Computed values

PBEsol predicts that In4PAsSb2 (P-42m) has a frequency of the lowest Γ-point optical mode (negative values denote imaginary frequencies) of 41.43 cm⁻¹, a linear CTE α_avg (300 K) of 4.119 ppm/K, a Grüneisen coefficient at a temperature of 300 K of 0.481, a Cp (300 K) of 190.56 J/(mol K) and a S(298.15 K) of 325.68 J/(mol K).

r²SCAN predicts that ordered Mg₀.₅Hg₀.₅SiP₂ (I-4) has a frequency of the lowest Γ-point optical mode (negative values denote imaginary frequencies) of 70.65 cm⁻¹, a linear CTE α_avg (300 K) of 4.799 ppm/K, a Grüneisen coefficient at a temperature of 300 K of 0.716, a Cp (300 K) of 84.24 J/(mol K) and a S(298.15 K) of 100.08 J/(mol K).

PET-OMAD-S (machine-learned potential) predicts that SrRh₂P₂ (I4/mmm) has a frequency of the lowest Γ-point optical mode (negative values denote imaginary frequencies) of 93.44 cm⁻¹, a linear CTE α_avg (300 K) of 10.50 ppm/K, a Grüneisen coefficient at a temperature of 300 K of 1.097, a Cp (300 K) of 115.50 J/(mol K) and a S(298.15 K) of 157.60 J/(mol K).

r²SCAN predicts that delafossite AgAlO2 (R-3m) has a frequency of the lowest Γ-point optical mode (negative values denote imaginary frequencies) of 96.73 cm⁻¹, a linear CTE α_avg (300 K) of 6.856 ppm/K, an α_⊥c(300 K) of 8.444 ppm/K, a linear thermal expansivity along c at 300 K of 3.679 ppm/K, a Grüneisen coefficient at a temperature of 300 K of 1.297 and a Cp (300 K) of 73.36 J/(mol K).

r²SCAN gives Ba₂ZrPdO₆ (Fm-3m) a frequency of the lowest Γ-point optical mode (negative values denote imaginary frequencies) of 120.5 cm⁻¹, a linear CTE α_avg (300 K) of 7.914 ppm/K, a Grüneisen coefficient at a temperature of 300 K of 1.603, a Cp (300 K) of 205.0 J/(mol K) and a S(298.15 K) of 223.6 J/(mol K).

r²SCAN predicts that VWN₂ (Pmm2) has a frequency of the lowest Γ-point optical mode (negative values denote imaginary frequencies) of 212.2 cm⁻¹, a linear CTE α_avg (300 K) of 5.130 ppm/K, a Grüneisen coefficient at a temperature of 300 K of 1.749, a Cp (300 K) of 74.60 J/(mol K) and a S(298.15 K) of 62.20 J/(mol K).

PBEsol gives ordered In₀.₈Al₀.₂As (I-4m2) a frequency of the lowest Γ-point optical mode (negative values denote imaginary frequencies) of 37.93 cm⁻¹, a linear CTE α_avg (300 K) of 3.968 ppm/K, a Grüneisen coefficient at a temperature of 300 K of 0.484, a Cp (300 K) of 47.04 J/(mol K) and a S(298.15 K) of 75.26 J/(mol K).

PBEsol gives Al₂CS (P-4m2) a frequency of the lowest Γ-point optical mode (negative values denote imaginary frequencies) of 219.5 cm⁻¹, a linear CTE α_avg (300 K) of 4.282 ppm/K, an α_⊥c(300 K) of 2.919 ppm/K, a linear thermal expansivity along c at 300 K of 7.008 ppm/K, a Grüneisen coefficient at a temperature of 300 K of 0.750 and a Cp (300 K) of 74.08 J/(mol K).

r²SCAN predicts that barium aluminum tantalate (Ba2AlTaO6) (P4/mmm) has a frequency of the lowest Γ-point optical mode (negative values denote imaginary frequencies) of 106.2 cm⁻¹, a linear CTE α_avg (300 K) of 9.643 ppm/K, a Grüneisen coefficient at a temperature of 300 K of 1.932, a Cp (300 K) of 203.4 J/(mol K) and a S(298.15 K) of 211.9 J/(mol K).

r²SCAN gives wolframite-type ScNbO4 (P2/c) a frequency of the lowest Γ-point optical mode (negative values denote imaginary frequencies) of 140.3 cm⁻¹, a linear CTE α_avg (300 K) of 3.912 ppm/K, a Grüneisen coefficient at a temperature of 300 K of 0.783, a Cp (300 K) of 112.32 J/(mol K) and a S(298.15 K) of 101.34 J/(mol K).

r²SCAN gives Cu₂P (Fm-3m) a frequency of the lowest Γ-point optical mode (negative values denote imaginary frequencies) of 146.7 cm⁻¹, a linear CTE α_avg (300 K) of 15.86 ppm/K, a Grüneisen coefficient at a temperature of 300 K of 2.138, a Cp (300 K) of 72.36 J/(mol K) and a S(298.15 K) of 97.41 J/(mol K).

LDA gives cubic ruthenium ditelluride (RuTe2) a frequency of the lowest Γ-point optical mode (negative values denote imaginary frequencies) of 102.2 cm⁻¹, a linear CTE α_avg (300 K) of 6.647 ppm/K, a Grüneisen coefficient at a temperature of 300 K of 1.511, a Cp (300 K) of 71.31 J/(mol K) and a S(298.15 K) of 95.88 J/(mol K). As measured, RuTe2 (Pa-3) has a heat capacity of 72.42 J/(mol K) (powder, 298.15 K, adiabatic calorimetry) and a standard entropy of 94.95 J/(mol K) (powder, 298.15 K, adiabatic calorimetry).

PBEsol predicts that magnesite (MgCO3) (R-3c) (at 5 GPa) has a frequency of the lowest Γ-point optical mode (negative values denote imaginary frequencies) of 222.8 cm⁻¹, a linear CTE α_avg (300 K) of 8.619 ppm/K, a Grüneisen coefficient at a temperature of 300 K of 1.243, a Cp (300 K) of 74.55 J/(mol K) and a S(298.15 K) of 61.55 J/(mol K). Experiment gives MgCO3 (R-3c) at ambient pressure a heat capacity of 75.5 J/(mol K) (298.15 K, evaluated table of thermochemical data). Experiment gives MgCO3 (calcite, R-3c) at ambient pressure a linear thermal expansion coefficient of 11 10⁻⁶/K (single value for anisotropic crystal). Experiment gives MgCO3 (magnesite, R-3c) at ambient pressure a Grüneisen parameter of 1.32 (298 K). Experiment gives MgCO3 (trigonal, R-3c) at ambient pressure a standard entropy of 66 J/(mol K).

r²SCAN gives RhB (P-6m2) a frequency of the lowest Γ-point optical mode (negative values denote imaginary frequencies) of 402.8 cm⁻¹, a linear CTE α_avg (300 K) of 7.359 ppm/K, an α_⊥c(300 K) of 8.797 ppm/K, a linear thermal expansivity along c at 300 K of 4.483 ppm/K, a Grüneisen coefficient at a temperature of 300 K of 1.924 and a Cp (300 K) of 40.46 J/(mol K).

PBEsol predicts that alpha-stannous sulfide (SnS) (at 1.5 GPa) has a frequency of the lowest Γ-point optical mode (negative values denote imaginary frequencies) of 37.08 cm⁻¹, a linear CTE α_avg (300 K) of 11.49 ppm/K, a Grüneisen coefficient at a temperature of 300 K of 0.912, a Cp (300 K) of 47.88 J/(mol K) and a S(298.15 K) of 76.40 J/(mol K). As measured, SnS (Pnma) at ambient pressure has a heat capacity of 49.3 J/(mol K) (298 K) and a standard entropy of 77 J/(mol K) (298.15 K, evaluated compilation). As measured, SnS (α, Pnma) at ambient pressure has a linear thermal expansion coefficient of 14.1 10⁻⁶/K (300 K, average over axes).

PET-OMAD-S (machine-learned potential) predicts that tungsten mononitride (WN) (Pnma) has a frequency of the lowest Γ-point optical mode (negative values denote imaginary frequencies) of 123.5 cm⁻¹, a linear CTE α_avg (300 K) of 6.103 ppm/K, a Grüneisen coefficient at a temperature of 300 K of 1.991, a Cp (300 K) of 38.68 J/(mol K) and a S(298.15 K) of 39.66 J/(mol K).

PET-OMAD-S (machine-learned potential) predicts that MoAl₅ (P6₃22) has a frequency of the lowest Γ-point optical mode (negative values denote imaginary frequencies) of 143.9 cm⁻¹, a linear CTE α_avg (300 K) of 10.45 ppm/K, an α_⊥c(300 K) of 10.57 ppm/K, a linear thermal expansivity along c at 300 K of 10.22 ppm/K, a Grüneisen coefficient at a temperature of 300 K of 1.644 and a Cp (300 K) of 133.98 J/(mol K).

PBEsol predicts that wurtzite zinc monoselenide (ZnSe) (P6₃mc) (at 1 GPa) has a frequency of the lowest Γ-point optical mode (negative values denote imaginary frequencies) of 52.63 cm⁻¹, a linear CTE α_avg (300 K) of 6.256 ppm/K, an α_⊥c(300 K) of 6.386 ppm/K, a linear thermal expansivity along c at 300 K of 5.995 ppm/K, a Grüneisen coefficient at a temperature of 300 K of 0.733 and a Cp (300 K) of 47.40 J/(mol K). As measured, ZnSe (F-43m) at ambient pressure has a linear thermal expansion coefficient of 7 10⁻⁶/K (298 K, approximate value) and a linear thermal expansion coefficient of 7.1 10⁻⁶/K (300 K). As measured, ZnSe (sphalerite, F-43m) at ambient pressure has a linear thermal expansion coefficient of 7.1 10⁻⁶/K and a heat capacity of 49 J/(mol K). As measured, ZnSe (zincblende, F-43m) at ambient pressure has a Grüneisen parameter of 0 (low-temperature limit, from thermal expansion).

PET-OMAD-S (machine-learned potential) gives chalcopyrite copper indium selenide (CuInSe2) (I-42d) a frequency of the lowest Γ-point optical mode (negative values denote imaginary frequencies) of 53.68 cm⁻¹, a linear CTE α_avg (300 K) of 6.850 ppm/K, a Grüneisen coefficient at a temperature of 300 K of 0.748, a Cp (300 K) of 96.12 J/(mol K) and a S(298.15 K) of 162.16 J/(mol K). Experimentally, it has a linear thermal expansion coefficient of 6.6 10⁻⁶/K and a standard entropy of 163 J/(mol K) (298 K, EMF).

PBEsol gives In5P4As (I-4m2) a frequency of the lowest Γ-point optical mode (negative values denote imaginary frequencies) of 47.02 cm⁻¹, a linear CTE α_avg (300 K) of 3.842 ppm/K, a Grüneisen coefficient at a temperature of 300 K of 0.505, a Cp (300 K) of 229.1 J/(mol K) and a S(298.15 K) of 344.1 J/(mol K).

PBEsol gives MnP-type iridium monosilicide (IrSi) (Pnma) a frequency of the lowest Γ-point optical mode (negative values denote imaginary frequencies) of 87.97 cm⁻¹, a linear CTE α_avg (300 K) of 10.77 ppm/K, a Grüneisen coefficient at a temperature of 300 K of 2.749, a Cp (300 K) of 45.54 J/(mol K) and a S(298.15 K) of 56.98 J/(mol K). In experiments on it, the linear thermal expansion coefficient is 9.69 10⁻⁶/K (powder, 298 to 1373 K, high-temperature X-ray diffraction).

PET-OMAD-S (machine-learned potential) gives half-Heusler ScNiBi (F-43m) a frequency of the lowest Γ-point optical mode (negative values denote imaginary frequencies) of 175.2 cm⁻¹, a linear CTE α_avg (300 K) of 11.27 ppm/K, a Grüneisen coefficient at a temperature of 300 K of 1.583, a Cp (300 K) of 71.88 J/(mol K) and a S(298.15 K) of 102.12 J/(mol K).

PBEsol predicts that W₂IrRh (P4/mmm) has a frequency of the lowest Γ-point optical mode (negative values denote imaginary frequencies) of 116.3 cm⁻¹, a linear CTE α_avg (300 K) of 6.087 ppm/K, an α_⊥c(300 K) of 5.213 ppm/K, a linear thermal expansivity along c at 300 K of 7.834 ppm/K, a Grüneisen coefficient at a temperature of 300 K of 2.292 and a Cp (300 K) of 97.76 J/(mol K).

PBEsol gives pyrite-type silicon diarsenide (SiAs2) a frequency of the lowest Γ-point optical mode (negative values denote imaginary frequencies) of 100.7 cm⁻¹, a linear CTE α_avg (300 K) of 10.80 ppm/K, a Grüneisen coefficient at a temperature of 300 K of 1.403, a Cp (300 K) of 69.90 J/(mol K) and a S(298.15 K) of 87.69 J/(mol K).

PET-OMAD-S (machine-learned potential) predicts that ordered Ga₀.₂Al₀.₈As₀.₄Sb₀.₆ (I-4m2) has a frequency of the lowest Γ-point optical mode (negative values denote imaginary frequencies) of 50.99 cm⁻¹, a linear CTE α_avg (300 K) of 3.514 ppm/K, a Grüneisen coefficient at a temperature of 300 K of 0.403, a Cp (300 K) of 45.64 J/(mol K) and a S(298.15 K) of 67.12 J/(mol K).

PBEsol gives ordered Ge₀.₅Si₀.₅O₂ (Cmmm) a frequency of the lowest Γ-point optical mode (negative values denote imaginary frequencies) of 178.6 cm⁻¹, a linear CTE α_avg (300 K) of 4.802 ppm/K, a Grüneisen coefficient at a temperature of 300 K of 1.210, a Cp (300 K) of 47.67 J/(mol K) and a S(298.15 K) of 34.08 J/(mol K).

r²SCAN predicts that InGaPSb (P2221) has a frequency of the lowest Γ-point optical mode (negative values denote imaginary frequencies) of 53.72 cm⁻¹, a linear CTE α_avg (300 K) of 5.718 ppm/K, a Grüneisen coefficient at a temperature of 300 K of 0.715, a Cp (300 K) of 93.40 J/(mol K) and a S(298.15 K) of 141.24 J/(mol K).

PET-OMAD-S (machine-learned potential) predicts that InAlS3 (R3c) has a frequency of the lowest Γ-point optical mode (negative values denote imaginary frequencies) of 90.69 cm⁻¹, a linear CTE α_avg (300 K) of 7.516 ppm/K, a Grüneisen coefficient at a temperature of 300 K of 0.999, a Cp (300 K) of 112.70 J/(mol K) and a S(298.15 K) of 137.25 J/(mol K).

PBEsol predicts that PbSi₃ (Fmm2) has a frequency of the lowest Γ-point optical mode (negative values denote imaginary frequencies) of 72.12 cm⁻¹, a linear CTE α_avg (300 K) of 2.784 ppm/K, a Grüneisen coefficient at a temperature of 300 K of 0.357, a Cp (300 K) of 87.28 J/(mol K) and a S(298.15 K) of 120.96 J/(mol K).

r²SCAN gives ordered Al₀.₅In₀.₅N (Pmc2₁) a frequency of the lowest Γ-point optical mode (negative values denote imaginary frequencies) of 98.56 cm⁻¹, a linear CTE α_avg (300 K) of 3.487 ppm/K, a Grüneisen coefficient at a temperature of 300 K of 0.806, a Cp (300 K) of 34.64 J/(mol K) and a S(298.15 K) of 31.80 J/(mol K).

PET-OMAD-S (machine-learned potential) predicts that Ti₂TaAl₅ (I4/mmm) has a frequency of the lowest Γ-point optical mode (negative values denote imaginary frequencies) of 132.5 cm⁻¹, a linear CTE α_avg (300 K) of 10.34 ppm/K, a Grüneisen coefficient at a temperature of 300 K of 1.552, a Cp (300 K) of 180.40 J/(mol K) and a S(298.15 K) of 200.24 J/(mol K).

PBEsol gives antiperovskite lithium oxide bromide (Li3OBr) a frequency of the lowest Γ-point optical mode (negative values denote imaginary frequencies) of 163.9 cm⁻¹, a linear CTE α_avg (300 K) of 22.48 ppm/K, a Grüneisen coefficient at a temperature of 300 K of 1.277, a Cp (300 K) of 106.10 J/(mol K) and a S(298.15 K) of 110.35 J/(mol K).